{"compound": "delafossite CuInO2", "space_group": "R-3m, rhombohedral", "method": "PET-OMAD-S (machine-learned potential)", "K0 [GPa]": 132}
{"compound": "Mg3I2Cl4", "space_group": "Cmce, orthorhombic", "method": "r2SCAN+rVV10", "mass density [g/cm³]": 3.18, "ΔE vs. competing phases [meV per atom]": 21, "cohesive energy per atom [eV/atom]": 3.38}
{"compound": "Zn2MgO3", "space_group": "P6_3mc, hexagonal", "method": "HSE06@PBE", "calculated smallest direct gap [eV]": 3.076, "lab value": "Zn2MgO3 (alloy, P63mc): band gap 3.99 eV (film, optical transmission)"}
{"compound": "HfGeTe4", "space_group": "Cmc2_1, orthorhombic", "method": "DFT (r2SCAN)", "me* [m_0]": 0.35}
{"compound": "rock-salt HfC", "space_group": "Fm-3m, cubic", "method": "PBEsol+SOC", "remark": "doubtful: it includes the strain energy of another functional's geometry", "enthalpy of formation [eV/atom]": -1.0, "lab value": "formation enthalpy -230.3 kJ/mol, or -1.193 eV/atom (B1, 298 K)"}
{"compound": "BN", "space_group": "Fmm2, orthorhombic", "system": "-0.5% biaxial strain in the (010) plane", "method": "DFT-LDA", "strain energy per atom [meV per atom]": 1.557, "average in-plane stress (σxx + σyy)/2 (tensile > 0) [GPa]": -5.753}
{"compound": "BeMn4B4", "space_group": "Immm, orthorhombic", "method": "DFT (r2SCAN)", "magnetic moment per atom [μ_B/atom]": 1.0}
{"compound": "BaLa2ZnS5", "space_group": "I4/mcm", "method": "hybrid DFT (HSE06)", "calculated band gap [eV]": 2.3}
{"compound": "TmTlTe2", "space_group": "R-3m, rhombohedral", "method": "r2SCAN+rVV10", "mass density [g/cm³]": 7.86, "ΔE vs. competing phases [meV per atom]": -50, "lab value": "density 7.58 g/cm³ (α-NaFeO2 type, X-ray density)"}
{"compound": "CrSr2SbO6", "space_group": "C2/m, monoclinic", "method": "PBEsol+DMFT at 600 K", "relative DMFT spectral weight of the magnetic ions at the poorer gap edge (taken as 0 for no gap or a gap set by a wide band) [%]": 62, "DMFT lasting moment m averaged over the Cr sites [μ_B]": 2.9}
{"compound": "Au2Ta", "space_group": "Immm, orthorhombic", "method": "PBEsol with the coupling to phonons", "electronic specific heat coefficient γ [mJ/(mol K²)]": 3.56}
{"compound": "hcp Ir", "space_group": "P63/mmc", "method": "DFT (r2SCAN)", "near-Fermi-level density of states (DOS, window half-width ≈ 0.2 eV) [states/eV per atom]": 1.167, "mean Fermi velocity ⟨vF⟩ [10⁵ m/s]": 5.522, "shear modulus (VRH average) [GPa]": 154.2, "VRH-averaged elastic modulus E [GPa]": 407.0, "energy relative to fcc [meV per atom]": 88.16, "Poisson's ratio (Voigt–Reuss–Hill average)": 0.320, "lab value": "Ir (Fm-3m): shear modulus 209 GPa (polycrystal, 298 K), Poisson's ratio 0.26; Ir (fcc, Fm-3m): Young's modulus 528 GPa (293 K)"}
{"compound": "Zn3MgO4", "space_group": "Cm, monoclinic", "method": "DFT (PBEsol)", "mass density [g/cm³]": 4.980, "avg. NN distance rNN [Å]": 1.969, "a-axis length [Å]": 11.80, "b lattice parameter [Å]": 3.255, "lattice parameter c [Å]": 5.609, "cell angle beta (conventional cell) [degrees]": 118.4}
{"compound": "TaAlN2O", "space_group": "Cc, monoclinic", "system": "W on the Ta site, 1 in 6", "method": "DFT (r2SCAN)", "net spin magnetization integrated over the cell [μ_B]": 1, "largest on-site spin moment [μ_B]": 0.249}
{"compound": "Al2C3N6", "space_group": "C2/m, monoclinic", "method": "r2SCAN+rVV10", "enthalpy of formation [eV/atom]": -0.5}
{"compound": "Sb2SSeTe", "space_group": "R3m, rhombohedral", "system": "two-dimensional crystal, 3 layers", "method": "PET-OMAD-S+D3(BJ) (machine-learned potential)", "energy of cleavage [J/m2]": 0.7}
{"compound": "Ag2PtIr", "space_group": "P4/mmm, tetragonal", "method": "DFT-LDA", "near-Fermi-level density of states (DOS, window half-width ≈ 0.2 eV) [states/eV per atom]": 1.191, "mean Fermi velocity ⟨vF⟩ [10⁵ m/s]": 3.640, "largest on-site spin moment [μ_B]": 0.001}
{"compound": "Pt", "space_group": "Fm-3m", "system": "at 3 GPa", "method": "DFT (PBEsol)", "bulk resistivity at room temperature [μΩ·cm]": 8, "lab value": "Pt (Fm-3m) at ambient pressure: resistivity 11 μΩ cm (bulk)"}
{"compound": "Li3PS4", "space_group": "I-42m", "method": "MACE-MPA-0 (machine-learned potential)", "volume [Å^3/atom]": 20}
{"compound": "hexagonal close-packed Lu", "system": "+2% uniaxial strain along [0001]", "method": "DFT (PBEsol)", "volume [Å^3/atom]": 28, "lab value": "unstrained Lu (P63/mmc): volume 29.69 Å³/atom (diffraction)"}
{"compound": "half-Heusler PdScSb", "system": "at 6 GPa", "method": "GLLB-SC", "calculated band gap [eV]": 0.2, "lab value": "PdScSb (F-43m) at ambient pressure: band gap 0.23 eV"}
{"compound": "FeMn2NaO4", "space_group": "I-42m, tetragonal", "method": "r2SCAN+U", "magnetic moment per atom [μ_B/atom]": 0.6}
{"compound": "CoAgK3O4", "space_group": "C2, monoclinic", "method": "DFT (r2SCAN)", "mass density [g/cm³]": 2.97, "cohesive energy per atom [eV/atom]": 3.54}
{"compound": "MoNb", "space_group": "P2_1/m, monoclinic", "method": "DFT (r2SCAN)", "remark": "without LO-TO splitting", "top zone-centre optical mode [cm^-1]": 246}
{"compound": "Zr2AlSiTe2", "space_group": "P-4m2, tetragonal", "method": "DFT (r2SCAN)", "bulk resistivity at room temperature [μΩ·cm]": 27}
{"compound": "OsLi2Si", "space_group": "P4/nmm, tetragonal", "method": "PBEsol, harmonic", "lowest non-acoustic phonon frequency at Γ using the PBEsol functional (negative values denote imaginary modes) [cm^-1]": 86, "ω_max(Γ) (PBEsol, no NAC) [cm^-1]": 478, "lowest cell-doubling zone-boundary phonon frequency from PBEsol (imaginary frequencies given as negative) [cm^-1]": 52, "GGA-PBEsol frequency of the leading phonon instability (negative, 0 if absent) [cm^-1]": 0, "highest phonon frequency calculated with PBEsol [cm^-1]": 486, "mean vibrational frequency calculated with the PBEsol functional [cm^-1]": 297}
{"compound": "IrOs2Nb", "space_group": "P4/mmm, tetragonal", "method": "DFT (r2SCAN)", "enthalpy of formation [eV/atom]": -0.3}
{"compound": "Nb4CN3", "space_group": "Pm-3m, cubic", "method": "PET-OMat-S (machine-learned potential)", "K0 [GPa]": 275}
{"compound": "MgAgRbI4", "space_group": "I222, orthorhombic", "method": "r2SCAN+rVV10", "mass density [g/cm³]": 4.29, "cohesive energy per atom [eV/atom]": 2.74}
{"compound": "SnCdLu2O6", "space_group": "Pm, monoclinic", "method": "r2SCANh", "enthalpy of formation [eV/atom]": -2.6}
{"compound": "CuAu-ordered AlGaAs2", "space_group": "P-4m2, tetragonal", "system": "-3.6% uniaxial strain along [001]", "method": "SevenNet-l3i5 (machine-learned potential)", "volume [Å^3/atom]": 24}
{"compound": "K2PbH2S3", "space_group": "Cm", "method": "r2SCAN+rVV10", "enthalpy of formation [eV/atom]": -0.8}